Calculated properties

monoclinic F5 Sb1 Sn1 in Cc, no. 9; r2SCAN meta-GGA; electronic contribution to the dielectric constant: 3.05; ε_ionic: 20.9; RI: 1.75; n_max − n_min: 0.124; reflectance in the transparent region below the gap: 0.074; electronic polarizability αe: 11.5 Å³ per formula unit
monoclinic Cd2 S2 Te3 Zn3 in Cm, no. 8; Stillinger-Weber (force field); K0: 64 GPa
PdAg2Zn3 in Cmmm; r2SCAN meta-GGA; nearest-neighbour Pd–Zn distance: 2.62 Å; nearest-neighbour Ag–Zn distance: 2.67 Å
monoclinic Fe1 Os1 Te4 in P2/m, no. 10; r²SCAN shifted to the HSE06 gap; static index of refraction (electronic only): 4.07; electronic contribution to the dielectric constant: 16.6; refractive index at 589 nm: 5.11; long-wavelength birefringence: 0.456; birefringence at a wavelength of 589 nm: 0.616; direct absorption edge (α = 1 μm⁻¹): 1.54 eV
CuZnGaF6 in P-31c; r2SCAN meta-GGA; optical reflectivity R at 450 nm: 5 %; optical reflectivity R at 550 nm: 5 %; optical reflectivity R at 633 nm: 6 %; optical reflectivity R at 650 nm: 6 %
orthorhombic B15 Na1 in Imma, no. 74; PBE+D3; volume per atom: 7.7 Å³ per atom; vs expt.: volume = 7.92 Å³/atom (diffraction)
Ge₀.₁₁As₀.₁₁Se₀.₇₈ glass; r²SCAN+rVV10 (remark: a learned potential made the glass; this method failed its lab check; its conductivities tend to be low); AF thermal conductivity at 100 K: 0.119 W/(m K); AF thermal conductivity at 150 K: 0.125 W/(m K); AF thermal conductivity at 200 K: 0.128 W/(m K); AF thermal conductivity at 250 K: 0.130 W/(m K); AF thermal conductivity at 400 K: 0.132 W/(m K); AF thermal conductivity at 500 K: 0.132 W/(m K)
rhombohedral Hf1 Mg2 Mn1 O6 in R3, no. 146, at T = 300 K; r²SCAN+U; lattice thermal conductivity: 9.6 W/(m K); isotopically pure κph: 9.7 W/(m K); polycrystalline lattice thermal conductivity (100 nm grain size): 5.1 W/(m K); phonon thermal diffusivity Dph: 3.3 mm²/s; constant-volume heat capacity: 2.94 MJ/(m³ K); Cv-weighted anharmonic phonon linewidth as % of frequency: 1.3
monoclinic Au2 Pd2 Ti1 in P2₁/m, no. 11; r2SCAN meta-GGA; formation energy per atom: -0.43 eV/atom
rhombohedral CmH₂At in R-3m, no. 166; r²SCAN+rVV10; me*: 2.90 m₀
Rb2PrDyTe4 in P2/m; r²SCAN+rVV10 (remark: 4f levels left out); energy above hull (E_hull): 5 meV per atom; density ρ: 5.38 g/cm^3; ΔEf with SOC: -1.643 eV/atom
film of P6₃/mmc La(0001) on Fm-3m CoSi₂(111); r²SCAN+rVV10; interfacial work of separation: 3.76 J m-2; shortest interatomic distance across the interface: 2.97 Å; contact potential difference (CPD): -1.84 eV
hexagonal Pr5 Sn3 in P6₃/mcm, no. 193; r2SCAN meta-GGA; modulus of elasticity in shear: 32.7 GPa; Young's modulus of elasticity: 81.3 GPa; Poisson's ratio (μ): 0.25; density ρ: 6.67 g/cm^3; bulk modulus under hydrostatic loading: 52.8 GPa; elastic anisotropy index Aᵁ: 0.08
tetragonal Ir1 Si2 V2 in P4/mbm, no. 127; r2SCAN meta-GGA; bare Drude plasma energy: 1.91 eV; smallest principal value of unscreened ħω_p: 1.65 eV; lowest plasmon frequency: 21.21 eV; solar absorptance of an opaque sample: 49 %; luminous transmittance T_lum for a 10 nm thin film: 20 %; spectral extent of optical hyperbolicity: 0.00 eV
As₀.₀₅Te₀.₄₅Se₀.₅ glass; r²SCAN+rVV10 (remark: a learned potential made the glass; its conductivities tend to be high); Cahill minimum lattice thermal conductivity at 300 K: 0.23 W/(m K); Cahill-Pohl minimum thermal conductivity at high temperature: 0.23 W/(m K); longitudinal sound speed cL: 2.10 km/s; shear sound velocity: 1.11 km/s
cubic Be4 Mn1 Ru1 in F-43m, no. 216; r2SCAN meta-GGA; number of electrons per f.u. not assigned to any atom: 3.25
orthorhombic Mg1 O3 Sn2 in Pmn2₁, no. 31, (001) biaxial strain, ε = +1%; r2SCAN meta-GGA; lattice parameter a: 3.364 Å; b-axis length: 4.885 Å; c lattice constant: 14.14 Å; density ρ: 4.428 g/cm^3; average distance from each atom to its closest neighbor: 1.993 Å; shortest Mg–X distance (X in the first shell): 1.911 Å
K2PtBr4 in P4/mmm; r²SCAN+rVV10; F_vib including zero-point energy at 50 K: 19 meV per atom; F_vib including zero-point energy at 100 K: 11 meV per atom; F_vib including zero-point energy at 200 K: -18 meV per atom; F_vib including zero-point energy at 298 K: -59 meV per atom; F_vib including zero-point energy at 600 K: -229 meV per atom; F_vib including zero-point energy at 1000 K: -515 meV per atom
Ba2Pb2YCu3O8 in P2221; r²SCAN+U; nearest-neighbour Cu–O distance: 1.86 Å; nearest-neighbour Pb–O distance: 2.18 Å; nearest-neighbour Y–O distance: 2.40 Å; nearest-neighbour Ba–O distance: 2.76 Å
BaCaAg2P2 in P-3m1, holes; r²SCAN with spin–orbit coupling (remark: The undoped crystal's own electrons and holes change the coefficient by 10 μV/K or more up to 10¹⁹ per cm³ at 600 K and up to 10¹⁹ at 900 K, and the second set's often at heavier doping and lower temperature too. Those values hang on the gap, and on giving electrons and holes the same relaxation time. r2SCAN usually makes a gap too narrow. HSE06 gives these bands a gap of 0.55 eV); thermopower S with 1e+18 carriers/cm³ at 300 K: 360 μV K⁻¹; thermopower S with 1e+19 carriers/cm³ at 300 K: 188 μV K⁻¹; thermopower S with 1e+20 carriers/cm³ at 300 K: 60 μV K⁻¹
triclinic C₆H₁₂Li₂O₁₂S₂ in P-1, no. 2; r²SCAN+rVV10; VB1–VB2 splitting: 1.02 eV
cubic Li1 Sb1 Zn1 in F-43m, no. 216; HSE06 hybrid DFT; calculated minimum direct band gap: 1.60 eV; calculated Eg (with SOC): 0.91 eV
Pt3Pd in P63/mmc, (0001) surface, 4.6 Å film; HISS (remark: doubtful: it includes the strain energy of another functional's geometry); E_surf: 1.39 J m-2
SrAg5Te4 in Immm; r²SCAN+rVV10; C11: 77.5 GPa; C12: 55.9 GPa; C13: 26.8 GPa; C22: 76.5 GPa; C23: 35.8 GPa; C33: 44.5 GPa
cubic B6 Ba1 in Pm-3m, no. 221; r2SCAN meta-GGA; formation energy per atom: -0.50 eV/atom; vs expt.: formation enthalpy = -79.6 kcal/mol, or -0.493 eV/atom (298 K)
Cs2KEuF6 in Fm-3m; r2SCAN meta-GGA; depth of the opposite-spin VBM below the overall VBM: 2.09 eV; absolute difference between majority- and minority-spin CBM energies: 3.73 eV
hexagonal Ca1 Ni1 O3 in P6₃/mmc, no. 194; r²SCAN+U; in-plane (ab) electron effective mass: 1.5 m₀; conduction-band effective mass along c: 1.4 m₀
trigonal Cl1 Cr3 I6 Te1 in P3m1, no. 156; r²SCAN+U+rVV10 shifted to the HSE06 gap; calculated absorption onset relative to the band gap: 0.21 eV; direct absorption edge (α = 10 μm⁻¹): 2.03 eV; absorption coefficient at 589 nm from direct transitions: 16 per μm; ideal solar conversion efficiency of a 0.5 micron thick PV cell without phonon-assisted absorption: 22.4 %
Br2 Cd1, substitutional Zn impurity at the Cd site (Zn_Cd) in a sheet, substituted fraction x = 1/12; r2SCAN meta-GGA; valence band maximum below the vacuum level: 7.61 eV
RbYCdCl6 in P-31c; r²SCAN+rVV10 shifted to the HSE06 gap; ordinary refractive index at 589 nm: 1.70; refractive index at 589 nm for light polarized along c: 1.68
orthorhombic Ag4 Ga2 Mg1 in Fddd, no. 70; r2SCAN meta-GGA; spectral extent of optical hyperbolicity: 0.00 eV; interband ε2 averaged over 800–2500 nm: 54
tetragonal In1 Pt2 Sb1 Zr2 in I-42d, no. 122; r2SCAN meta-GGA (remark: signs depend on the cell's orientation); piezoelectric coefficient e14: 0.04 C/m²; piezoelectric coefficient e36: 0.04 C/m²